DFT results

[r2SCAN] Heusler Pd₂MnSb in Fm3̄m: imaginary part of the dielectric constant due to interband transitions at 0.5 eV = 56, imaginary part of the dielectric constant due to interband transitions at 0.75 eV = 23, imaginary part of the dielectric constant due to interband transitions at 1 eV = 14, imaginary part of the dielectric constant due to interband transitions at 1.25 eV = 12, imaginary part of the dielectric constant due to interband transitions at 1.5 eV = 12, imaginary part of the dielectric constant due to interband transitions at 2 eV = 13
[r2SCAN] SrLa2Co in P-3m1: total magnetic moment per atom = 0.10 Bohr magnetons per atom
[r2SCAN] Ca-Au-Ga compound Ca₂Au₃Ga₄ in Cmce: reflectance at 450 nm = 65 %, reflectance at 550 nm = 70 %, reflectance at 633 nm = 72 %, reflectance at 650 nm = 72 %
[r2SCAN+rVV10] Y₆RuTe₂ (yttrium ruthenium telluride) in P6̄2m: enthalpy of formation = -0.83 eV per atom
[r2SCAN] Zr₂FeH₅ (zirconium iron hydride) in P4/ncc (remark: metallic, and in good metals electrons carry most of the heat): Pugh's ratio B/G = 1.78, longitudinal speed of sound = 6.35 km/s, shear wave velocity = 3.60 km/s, mean sound velocity vm = 4.00 km/s, Debye temperature = 585 K, minimal lattice thermal conductivity (k_min) = 1.8 W/mK
[r2SCAN+U] beta-CsCoO₂ (remark: has imaginary modes): most negative vibrational frequency of the lattice = -52 cm⁻¹, maximum phonon frequency = 804 cm⁻¹
[TM] V-In compound V₂In in I4/mmm, +1.5% uniaxial strain along [001]: V/N = 15.9 A^3/atom
[r2SCAN+rVV10] Cs2LiCuCl4 in Fddd: mean Cs Bader volume = 37.6 Å³, mean Li Bader volume = 3.4 Å³, mean Cu Bader volume = 14.6 Å³, mean Cl Bader volume = 33.2 Å³
[r2SCAN] CoNi9Zn2 in P4/mmm: electron occupation of the 3d subshell per cobalt atom = 7.6, DOS-weighted average of E − EF over occupied Co 3d states = -3.34 eV, electron occupation of the 3d subshell per nickel atom = 8.9, DOS-weighted average of E − EF over occupied Ni 3d states = -2.09 eV, electron occupation of the 3d subshell per zinc atom = 10, DOS-weighted average of E − EF over occupied Zn 3d states = -7.29 eV
[r2SCAN+rVV10] Pt₂Se₃S in P3̄m1: rms atomic displacement of platinum per Cartesian direction at 298 K = 0.083 Å, rms atomic displacement of selenium per Cartesian direction at 298 K = 0.091 Å, rms atomic displacement of sulfur per Cartesian direction at 298 K = 0.092 Å
[r2SCAN with HSE06 band edges] Al₂Ge₂O₇ in C2/c, germanium self-interstitial, in the growth that favours it most (remark: further charges may be stable): E_form (EF at midgap) = 2.79 eV
[r2SCAN+rVV10] Th₆Sb₃AsP₂ in C2/m: DOS at EF = 0.39 per eV per atom
[r2SCAN] TaCrGaC in P-3m1: a-axis length = 3.002 Å, lattice parameter c = 12.91 Å, ρ_calc = 10.37 g/cm3, average distance from each atom to its closest neighbor = 2.211 Å, minimum atomic pair distance r_min = 1.996 Å
[r2SCAN with HSE06 band edges] FeSi4As4 in P1, Fe vacancy: photoluminescence linewidth at 300 K for recombination of a valence-band hole with the defect in charge state -1 = 0.21 eV
[r2SCAN] hexagonal samarium phosphate, at 300 K: lattice thermal conductivity (κl) along [100] = 3.5 W/mK, lattice thermal conductivity along the b axis = 3.5 W/mK, c-axis phonon thermal conductivity kph = 6.1 W/mK [experiment: SmPO4 (P21/c): thermal conductivity 2.87 W/(m K) (polycrystal, 298 K, from thermal diffusivity), thermal conductivity 3.9 W/(m K) (polycrystal, 323 K)]
[r2SCAN] ScHf5Ir6 in Immm: ωp = 4.32 eV, Fermi-surface rms average of vF = 4.33 ×10⁵ m/s, λ × ρ0 = 13.2 ×10⁻¹⁶ Ω m², lowest Drude plasma frequency = 3.61 eV, largest principal value of ωp = 5.42 eV, product of resistivity and electron mean free path along the most favourable axis = 7.90 ×10⁻¹⁶ Ω m²
[r2SCAN] orthorhombic Ag₃Sn, neutral tin monovacancy, Sn-rich: ΔEf without atomic relaxation = 1.10 eV
[PET-OMat-S (machine-learned potential)] HfZrSiP in R3m: lowest ω_opt(Γ) (< 0 if imaginary) = 140.6 cm⁻¹
[r2SCAN+U+rVV10] HgCrCl₃ (mercury chromium chloride) in R3̄: Cr-projected spin moment magnitude from a calculation with spin-orbit coupling = 2.77 Bohr magnetons, total spin moment (SOC included) = 3.02 μB per formula unit
[r2SCAN] Rh3Ir2Pd in P4/mmm: ωp = 7.30 eV, Fermi-surface rms average of vF = 4.87 ×10⁵ m/s, λ × ρ0 = 4.88 ×10⁻¹⁶ Ω m², lowest Drude plasma frequency = 6.20 eV, largest principal value of ωp = 7.79 eV, product of resistivity and electron mean free path along the most favourable axis = 4.29 ×10⁻¹⁶ Ω m²
[r2SCAN+rVV10 shifted to the HSE06 gap] K₂AuAs (potassium gold arsenide) in Cmcm: static refractive index n(0) = 2.68, ion-clamped dielectric constant = 7.19, index of refraction at 589 nm = 3.46, long-wavelength Δn = 0.637, double refraction for 589 nm light = 1.260, direct-transition absorption onset at α = 1 × 10⁴ cm⁻¹ = 2.04 eV
[r2SCAN shifted to the HSE06 gap with spin–orbit coupling] Hf-Ru-Pd-Bi compound Hf₂RuPdBi₂ in I4̄2d: no(589 nm) = 5.19, refractive index for 589 nm light polarised parallel to the c-axis = 5.25
[r2SCAN] La2Ir4SnAs3 in P-4m2: Vzz at the La nucleus = 5.43 ×10²¹ V/m², asymmetry parameter of the electric field gradient at La = 0.90, abs(CQ) for La = 27.0 MHz, max. NQR freq. (La) = 5.29 MHz, Vzz at the Sn nucleus = -16.8 ×10²¹ V/m², asymmetry parameter of the electric field gradient at Sn = 0.00
[r2SCAN+rVV10] Cs₃Y₂ThS₆ (cesium yttrium thorium sulfide) in C2/m: imaginary part of the dielectric constant due to interband transitions at 3 eV = 0.14, imaginary part of the dielectric constant due to interband transitions at 5 eV = 3.9